Within DFT (r2SCAN), Pb3CdTe4 (Pmmm) (+2% biaxial strain in the (001) plane) is found to have a lattice parameter a of 4.618 angstrom, a unit-cell parameter b of 6.605 angstrom, a c of 8.942 angstrom, a theoretical density of 7.576 g/cm3, an average nearest-neighbor distance of 3.178 angstrom and a shortest Cd–neighbor distance in the first coordination shell of 3.104 angstrom. NaCuC2 (P4/mmm) was studied in DFT (r2SCAN), where its lattice parameter a equals 3.725 angstrom, its c equals 4.913 angstrom, its theoretical density equals 2.692 g/cm3 and its average nearest-neighbor distance equals 1.757 angstrom. Experimentally, it has a = 3.766 Å (X-ray powder diffraction). Within DFT (r2SCAN), Mg15AuC24 (Cm) is found to have a lattice parameter a of 12.00 angstrom, a unit-cell parameter b of 9.304 angstrom and a c of 7.913 angstrom. Within r2SCAN+rVV10, TiSnTaS6 (P3m1) is found to have a lattice parameter a of 3.485 angstrom, a c of 17.64 angstrom, a theoretical density of 4.832 g/cm3 and an average nearest-neighbor distance of 2.484 angstrom. Sn substituting for Si in ilmenite-type ZnSiO3 (R-3) (12.5% Sn) was studied in hybrid DFT (HSE06), where its lattice parameter a equals 4.819 angstrom, its c equals 13.87 angstrom, its ⟨d⟩ from the doped site to its 6 NNs equals 2.021 angstrom and its relative change in volume per atom equals 3.635 %. ordered Al0.5Ga0.5N (P3m1) (-2.4% uniaxial strain parallel to [11-20]) was studied in hybrid DFT (HSE06), where its lattice parameter a equals 3.133 angstrom, its c equals 15.39 angstrom, its theoretical density equals 4.826 g/cm3, its average nearest-neighbor distance equals 1.899 angstrom, its shortest Ga–neighbor distance in the first coordination shell equals 1.915 angstrom and its maximum distance from Ga to its first-shell neighbors equals 1.954 angstrom. Within PBE0, EuCd2P2 (P-3m1) is found to have a lattice parameter a of 4.341 angstrom and a c of 7.196 angstrom. Measurements on it find a = 4.325, c = 7.177 Å (trigonal CaAl2Si2-type, 298 K, XRD). Within r2SCANh, 1T-titanium disulphide (P-3m1) is found to have a lattice parameter a of 3.425 angstrom and a c of 5.990 angstrom. Experimentally, it has a = 3.405, c = 5.691 Å (C6). Within rev-vdW-DF2, P2Se5 (diphosphorus pentaselenide) (P21/c) is found to have a lattice parameter a of 6.938 angstrom, a unit-cell parameter b of 20.136 angstrom, a c of 5.638 angstrom and a beta of 113.30 deg. ordered Sn0.5Ge0.5O2 (Pmmm) was studied in hybrid DFT (HSE06), where its lattice parameter a equals 3.032 angstrom, its unit-cell parameter b equals 6.487 angstrom, its c equals 6.532 angstrom, its theoretical density equals 6.601 g/cm3 and its average nearest-neighbor distance equals 1.941 angstrom. Cu7Al (Fm-3m) was studied in DFT (r2SCAN), where its lattice parameter a equals 7.225 angstrom. Within r2SCAN+D3(BJ), C4H6Cl10Si4 (P-1) (at 2 gigapascals) is found to have a lattice parameter a of 5.884 angstrom, a unit-cell parameter b of 7.875 angstrom, a c of 8.650 angstrom, a theoretical density of 2.200 g/cm3, an average nearest-neighbor distance of 1.612 angstrom and a shortest H–neighbor distance in the first coordination shell of 1.092 angstrom. Measurements on C4H6Cl10Si4 (P-1) find a = 6.19, b = 8.397, c = 9.041 Å (single crystal, 293 K, single-crystal X-ray diffraction, on the paper's own axes). Ni31Si12 (P321) was studied in DFT-LDA, where its lattice parameter a equals 6.528 angstrom and its c equals 12.002 angstrom. In experiments on it, a = 6.671 Å (trigonal P321, diffraction). Within DFT (r2SCAN), M'-yttrium orthotantalate (biaxially strained by -0.5% in the (010) plane) is found to have a lattice parameter a of 5.090 angstrom, a unit-cell parameter b of 5.486 angstrom, a c of 5.279 angstrom, a theoretical density of 7.571 g/cm3, an average nearest-neighbor distance of 1.970 angstrom and a shortest Ta–neighbor distance in the first coordination shell of 1.866 angstrom. Experiment gives YTaO4 (M' monoclinic, P2/c) a density of 7.55 g/cm³ (lightly doped phosphor). Experiment gives YTaO4 (P2/c) a = 5.109, c = 5.296 Å (powder, synchrotron X-ray diffraction, on the paper's own axes). CrVF6 (R-3) was studied in DFT (r2SCAN), where its lattice parameter a equals 4.956 angstrom, its c equals 13.41 angstrom, its theoretical density equals 3.789 g/cm3 and its average nearest-neighbor distance equals 1.919 angstrom. Within DFT (r2SCAN), Al_Ni in CoNi2Sn4 (R-3m) (doped with 12.5% aluminum) is found to have a lattice parameter a of 4.116 angstrom, a c of 26.53 angstrom, a ⟨d⟩ from the doped site to its 8 NNs of 2.772 angstrom and a relative change in volume per atom of 2.176 %.